First-principles data

Within PET-OMAD-S (machine-learned potential), rocksaline MoMgN2 (+3% (10-10) biaxial strain) is found to have a V/N of 10.0 Å³/atom. In experiments on unstrained MoMgN2 (P63/mmc), the volume is 9.68 Å³/atom (298 K, diffraction).

Within r2SCAN+rVV10, Bi3AsSe2 in #15 is found to have a ratio of the two largest principal plasma energies (smaller/larger) of 0.73, a flat-surface solar absorptance of 26 %, a daylight transmittance at a film thickness of 200 nm of 0.00 %, a −ε_1/ε_2 at 555 nm of 0.77, an optical reflectance for 555 nm light of 75 % and a polarised reflectance contrast ΔR at 555 nm of 7 points.